Sb₄Se₃S₃ (Pmc2₁, #26) / r2SCAN+rVV10 / rms atomic displacement of antimony per Cartesian direction at 0 K 0.045 angstrom / rms atomic displacement of selenium per Cartesian direction at 0 K 0.046 angstrom / rms atomic displacement of sulfur per Cartesian direction at 0 K 0.057 angstrom
CaScInTeSe6 (C2) / r2SCAN+rVV10 / density 4.86 g/cc / energy above the convex hull of competing phases 49 meV/atom / crystal binding energy relative to isolated atoms 3.86 eV atom⁻¹
VPdS₂ (P6̄m2, #187) / AM05 / formation energy per atom -0.8 eV atom⁻¹
zinc tin antimonide (I4̄2d, #122) / r²SCAN / lattice parameter along the a axis 6.311 angstrom / c lattice constant 12.67 angstrom / density 5.627 g/cc / mean NN distance 2.693 angstrom / shortest bond length from Sn to its first coordination sphere 2.834 angstrom / largest Sn–ligand distance in the first coordination shell 2.834 angstrom; vs measured: a = 6.284, c = 12.556 Å (295 K, powder XRD), density 5.752 g/cm³ (chalcopyrite, X-ray)
K₃V₂MoO₈ (P3̄m1, #164) / r2SCAN+U / electron effective mass 3.20 m_e
Zn₂Ti₃O₈ (P4₃32, #212), (110) surface, half a plane of Ti₂O₄ termination above 2 O / r²SCAN / offset of occupied surface levels above the VB edge 0.18 eV / directionally averaged tensile surface stress -0.8 N/m
Ca₂Pd₃PtAl₄ (P4̄m2, #115) / r²SCAN / imaginary part of the interband dielectric function at 0.5 eV 124 / imaginary part of the interband dielectric function at 0.75 eV 62 / imaginary part of the interband dielectric function at 1 eV 42 / imaginary part of the interband dielectric function at 1.25 eV 23 / imaginary part of the interband dielectric function at 1.5 eV 17 / imaginary part of the interband dielectric function at 2 eV 8.5
HgZn₂Se₃ (Cc, #9), Zn-site vanadium, site at 0.0 0.42 0.0, multiplicity 4, Wyckoff letter a / HSE06 / E(+/0) - E_VBM 1.19 eV / E_CBM - E(+/0) 0.25 eV
Sb2PTe3I3 (P31m) / HSE06 with spin-orbit coupling / HSE06 band gap including spin-orbit coupling 0.78 eV / HSE06 spin splitting at the valence band maximum 237 meV / CB-edge spin splitting Δ_c from HSE06 272 meV / linear spin-splitting coefficient at the conduction band minimum (HSE06) 2.70 eV Å / proportion of Rashba-type spin texture at the CB edge calculated with HSE06 100 % / fraction of the CBM spin texture along a single axis (HSE06) 50 %
KIO2F2 (Pca21) / r²SCAN / shear modulus 8.3 GPa / E-modulus 22.4 GPa / Poisson's ratio 0.34 / density 3.74 g/cc / B 22.6 GPa / A_U 1.6
Y₂OSeF₂ (P6₃/m, #176) / r²SCAN / V_zz at the O nucleus 1.36 ×10²¹ V/m² / η of the EFG at O 0.12 / O quadrupolar coupling constant C_Q (absolute value) 0.842 MHz / highest ν_NQR(O) 0.252 MHz / V_zz at the Se nucleus -5.02 ×10²¹ V/m² / η of the EFG at Se 0.57
CaAu₂GaAl (P4/nmm, #129), neutral Au monovacancy (4-fold site), 30-atom host supercell / r²SCAN / mean outward NN displacement Δr around the defect -0.149 angstrom / max. displacement of host atoms 0.158 angstrom